First-principles data

Ag2 Li1 Sb1 Te4 (I4̄2m) by r2SCAN meta-GGA (remark: without LO-TO splitting) → highest-frequency Γ mode without LO–TO splitting 286 cm-1
NaTl-type NaIn by r2SCAN+SOC (remark: The undoped crystal's own electrons and holes change the coefficient by 10 μV/K or more up to 10²¹ per cm³ at 300 K, up to 10²¹ at 600 K and up to 10²¹ at 900 K, and the second set's often at heavier doping and lower temperature too. Those values, of which some even have their sign reversed, hang on the overlap, and on giving electrons and holes the same relaxation time. r2SCAN can close a real gap. HSE06 gives these bands no gap) → undoped conductivity σ divided by scattering time τ at room temperature 160 ×10¹⁸ per Ω m s, undoped conductivity σ divided by scattering time τ at 600 K 160 ×10¹⁸ per Ω m s, undoped conductivity σ divided by scattering time τ at 900 K 170 ×10¹⁸ per Ω m s
C1 Si1 (P3m1), +1.5% axial strain in the [112̄0] direction by HSE06 hybrid DFT → calculated minimum direct energy gap 3.822 eV, strain energy 3.493 meV per atom, uniaxial stress (tension positive) 7.187 GPa [observed: unstrained C1 Si1 (3C, F-43m): smallest direct gap = 6.0 eV (298 K)]
Ag1 Cu2 Ta1 (Fm3̄m) by PBEsol+SOC (remark: doubtful: it includes the strain energy of another functional's geometry) → ΔE_f 0.2 eV/atom
Li4 O5 U1 (I4/m), O-site N (NO), Wyckoff site 2b, x = 0, y = 0, z = 0.5, growth conditions minimizing the defect formation energy by r2SCAN with HSE06 band edges → defect formation energy at the valence band maximum (q = +1) 2.32 eV, defect formation energy at the valence band maximum (q = 0) 3.37 eV, defect formation energy at the valence band maximum (q = -1) 5.03 eV
Ti/AlAs(001) interface by r2SCAN meta-GGA → interface energy -0.24 J/m^2
C28H22CuN8O6 (P-1) by HSE06 hybrid DFT → calculated smallest valence-to-conduction band separation at the same k-point 3.22 eV
F8 Ge2 Si1 (C2/m) by r2SCAN+rVV10 → distance to the convex hull 38 meV per atom, cohesive energy of the solid 4.54 eV/atom, D_calc 3.39 g/cm³
NiSn (Pbam) by r2SCAN meta-GGA → K_0 130 GPa
SrAlSiH (P3m1) by r2SCAN meta-GGA (remark: signs depend on the cell's orientation) → nonlinear optical coefficient d33 245 pm/V, nonlinear optical coefficient d31 45.1 pm/V, nonlinear optical coefficient d22 14.3 pm/V
Cl8 Hg2 Mn1 Na1 (P1̄) by r2SCAN+U+rVV10 → net magnetization 0.16 T
antifluorite Be₂B (Fm3̄m) by rev-vdW-DF2 → volume 8 Å³ per atom [observed: volume = 8.49 Å³/atom (diffraction)]
Al1 B1 N2 (P3m1) by DD-r2SCANH → calculated band-gap energy 6.4 eV
ordered Mg₀.₂₅Zn₀.₇₅S (P4̄3m), Zn-on-S antisite (ZnS), defect formation energy minimized over growth conditions by r2SCAN with HSE06 band edges (remark: further charges may be stable) → defect formation energy at the valence band maximum (q = +2) -0.82 eV, defect formation energy at the valence band maximum (q = +1) 1.06 eV, defect formation energy at the valence band maximum (q = 0) 3.13 eV, defect formation energy at the valence band maximum (q = -1) 6.20 eV, defect formation energy at the valence band maximum (q = -2) 9.82 eV
N12 P6 S1 Zn4 (I4̄3m), interstitial S (Sᵢ) by r2SCAN with HSE06 band edges → E(2+/1+) - E_VBM 0.36 eV, E_CBM - E(2+/1+) 5.46 eV, E(1+/0) - E_VBM 1.41 eV, E_CBM - E(1+/0) 4.42 eV, E(0/1-) - E_VBM 4.07 eV, E_CBM - E(0/1-) 1.76 eV
O2 Pd1 (Pnnm), n-type conduction by HSE06+SOC → thermopower at 600 K for a doping level of 1e+18 cm⁻³ -747 uV/K, thermopower at 600 K for a doping level of 1e+19 cm⁻³ -549 uV/K, thermopower at 600 K for a doping level of 1e+20 cm⁻³ -355 uV/K, thermopower at 600 K for a doping level of 1e+21 cm⁻³ -175 uV/K
C1 O2 V6 (P3̄1m) by HISS → calculated band-gap energy 0.0 eV
Ca1 F6 Mn1 Rb2 (Fm3̄m) by r2SCAN+U → ω_max 499 cm-1, average phonon frequency 194 cm-1, Debye temperature from the first moment of the phonon density of states 373 K, largest gap in the phonon spectrum 19 cm-1, zero-point energy 36.1 meV per atom, constant-volume specific heat capacity at 298 K 0.597 J g⁻¹ K⁻¹
ordered Mg₀.₂₅Hg₀.₇₅Se (I4̄2m) by r2SCAN+SOC (remark: The undoped crystal's own electrons and holes change the coefficient by 10 μV/K or more up to 10¹⁹ per cm³ at 600 K and up to 10²⁰ at 900 K, and the second set's often at heavier doping and lower temperature too. Those values, of which some even have their sign reversed, hang on the gap, and on giving electrons and holes the same relaxation time. r2SCAN usually makes a gap too narrow. HSE06 gives these bands a gap of 0.69 eV) → S_undoped(300 K) -340 uV/K, S_undoped(600 K) -172 uV/K, S_undoped(900 K) -123 uV/K
RuPdZnGa (F-43m) by MACE-MPA-0 (machine-learned potential) → K_0 165 GPa
Al2 In1 N3 (Cmc2₁) by r2SCAN meta-GGA → single-crystal elastic constant C44 95.9 GPa, single-crystal elastic constant C55 94.1 GPa, single-crystal elastic constant C66 103 GPa
Co1 O6 Sn2 Zn1 (R3) by r2SCAN meta-GGA → min. optical phonon freq. at Γ (imag. as negative) 125.2 cm-1
Co1 Ge1 Ta1 (Pnma), (210) surface plane, terminated by Ge over Ta by r2SCAN meta-GGA → direction-averaged surface stress (tensile positive) 2.4 N/m
K3PaSn2S6 (C2/m), Sb on Sn's site by DD-RSH-CAM → E(1+/0) - E_VBM 0.89 eV, E_CBM - E(1+/0) 1.76 eV
FeAs/6H-SiC(0001) interface by r2SCAN with HSE06 band edges (remark: this method failed its lab check) → electron injection barrier 1.27 eV, hole injection barrier 1.64 eV
Ba2MnSi2O7 (C2/c) by r2SCAN+U → Curie–Weiss temperature -14 K
As2 K2 Rb2 Zn1 (R3̄m) by r2SCAN+rVV10 → distance to the convex hull 6 meV per atom, cohesive energy of the solid 2.17 eV/atom, D_calc 2.93 g/cm³
Cr1 Mn6 N2 Sn1 (P4/mmm) by r2SCAN meta-GGA → imaginary part of the interband dielectric function at 0.5 eV 46, imaginary part of the interband dielectric function at 0.75 eV 37, imaginary part of the interband dielectric function at 1 eV 30, imaginary part of the interband dielectric function at 1.25 eV 24, imaginary part of the interband dielectric function at 1.5 eV 20, imaginary part of the interband dielectric function at 2 eV 19
B3 Co10 Sb1 (Fm3̄m) by r2SCAN meta-GGA → net magnetization 0.87 T, spin polarization at E_F -43 %
Ba2 Mn2 O8 Sr1 (R3̄m), +0.75% isotropic strain within the (0001) plane by r2SCAN meta-GGA → min. optical phonon freq. at Γ (imag. as negative) -54.62 cm-1
Hf6 Ta1 (I4/mmm) by HSE06 hybrid DFT → ΔE_f 0.2 eV/atom
TiN(110)–monolayer WSi₂N₄ interface by r2SCAN+rVV10 → unrelaxed W_sep 0.671 J/m^2, interlayer spacing at the contact 2.68 angstrom, contact work function 3.08 eV, shift of the vacuum level caused by the 2D overlayer -0.164 eV